DFT results

Compound; Space group; System; Method; Remark; Result; measured
W2GaSi2; P4/nmm; ISPIN = 1; r²SCAN; -; V/N 14.2 Å³ per atom; -
LaSc2In2; P4/mbm; -; r²SCAN; -; "EFG Vzz (La) 18.5 ×10²¹ V/m²; ηQ(La) 0.00; absolute value of eQV_zz/h at the lanthanum nucleus 91.9 MHz; frequency of the uppermost La NQR line 19.7 MHz; EFG Vzz (Sc) 0.47 ×10²¹ V/m²; ηQ(Sc) 0.81"; -
PdAu4; Immm; -; optB86b-vdW; -; DOS near EF (about ±0.4 eV) 0.358 states/eV per atom; -
Tb(HCO2)3 (terbium(III) formate); R3m; -; HSE; 4f levels left out; theoretical bandgap energy 5.89 eV; -
TiNb2Mo; Fm-3m; -; r²SCAN; -; "stiffness matrix element C44 29.92 GPa; Poisson's ratio (Hill) 0.398; polycrystalline longitudinal sound velocity 5.380 km/s; isotropic aggregate VS 2.216 km/s; Debye temperature (elastic) 290.6 K"; TiNb2Mo (alloy, Im-3m): Debye temperature = 322 K (calorimetric, T^3 term of low-temperature heat capacity)
Li2GeO3 (lithium metagermanate); Cc; -; rigid-ion Morse (force field); -; bulk modulus B0 66 GPa; -
θ-aluminium oxide; -; V_O–V_Al; r²SCAN; -; "(+/0) donor level above the valence band 0.14 eV; (0/-) acceptor level above the valence band 0.84 eV; (-/2-) double acceptor level above the valence band 4.37 eV; (2-/3-) triple acceptor level above the valence band 4.83 eV"; -
SrCO3 (100) deposited on NdBO3 (100), coincidence cell 2; -; -; r2SCAN+rVV10; -; "separation work 1.93 J m⁻²; shortest nearest-neighbour distance across the interface 2.49 angstrom; interfacial dipole -0.117 eV"; -
LaAgTe2; P2/m; -; HSE; -; theoretical bandgap energy 1.44 eV; -
rock-salt LaS; Fm-3m; -; HSE; -; theoretical bandgap energy 0.00 eV; band gap = 0 eV (a metal, no gap)
Yb2SiS4; P21/m; -; r2SCAN shifted to the HSE06 gap; -; "refractive index n along [010] at λ = 589 nm 2.65; refractive index at 589 nm nearly normal to the bc plane 2.84; refractive index at 589 nm at 4° to the c axis 3.34"; -
ZrPt2S2Se4; P3m1; -; HSE06+D3(BJ); doubtful: it includes the strain energy of another functional's geometry; formation enthalpy -0.86 eV per atom; -
RbTlMo2O8; P-3m1; -; r2SCAN+SOC; -; "valence-band spin splitting 0.00 meV; spin-splitting coefficient αVB 0.00 eV Å; magnitude of the conduction-band spin splitting 0.00 meV; spin-splitting strength α in the conduction band 0.00 eV Å"; -
Rh2Au3Zn4; P-3m1; -; GGA-PBEsol; -; DOS near EF (about ±0.2 eV) 0.251 states/eV per atom; -
SrCl2 (111) deposited on Mg2Si (110), coincidence cell 2; -; -; r2SCAN+rVV10; -; "separation work 0.750 J m⁻²; shortest nearest-neighbour distance across the interface 2.45 angstrom; interfacial dipole -0.557 eV"; -
KAlPo2; I4/mcm; -; HSE; -; theoretical bandgap energy 1.89 eV; -
Y2AlSn2; Immm; -; r²SCAN; -; "Y-4d N(EF) per eV per Y atom 0.79; Al-3p N(EF) per eV per Al atom 0.21; Sn-5s N(EF) per eV per Sn atom 0.020; Sn-5p N(EF) per eV per Sn atom 0.22"; -
SrNb4O6 (001) deposited on KPrTe2 (10-14); -; -; r2SCAN+rVV10; this method failed a lab check: work of separation; separation work 0.756 J m⁻²; -
Zr2N2Se; P63/mmc; S_N center, at the chemical potential limit most favorable to the defect; r2SCAN with HSE06 band edges; -; "formation energy (charge +1, Fermi level at VBM) 0.71 eV; formation energy (charge 0, Fermi level at VBM) 1.86 eV"; -
atokite (Pd3Sn); -; Mn_Pd center, on 1 of 24 sublattice sites; HSE; -; "theoretical electronic gap between occupied and empty levels 0.000 eV; largest atomic spin magnetic moment 4.493 μ_B"; -
RhBi4; Fddd; (113) surface; r2SCAN+rVV10; -; surface energy 0.48 J m⁻²; -
V3In2Sn5; Cmmm; -; r²SCAN; -; V/N 22.5 Å³ per atom; -
CoSc2SnO6; R3; -; HSE; -; magnitude of the largest Co magnetic moment within atomic spheres 2.62 μ_B; -
CoSnO3; R3c; at 300 K; r2SCAN+U; -; "phonon thermal conductivity 14 W/(m K); phonon thermal conductivity of the isotopically pure crystal 14 W/(m K); lattice thermal conductivity κL for 100 nm grains 7.4 W/(m K); lattice component of thermal diffusivity 4.9 mm²/s; CV/V 2.85 MJ/(m³ K); heat-capacity-weighted anharmonic linewidth-to-frequency ratio in percent 1.6"; -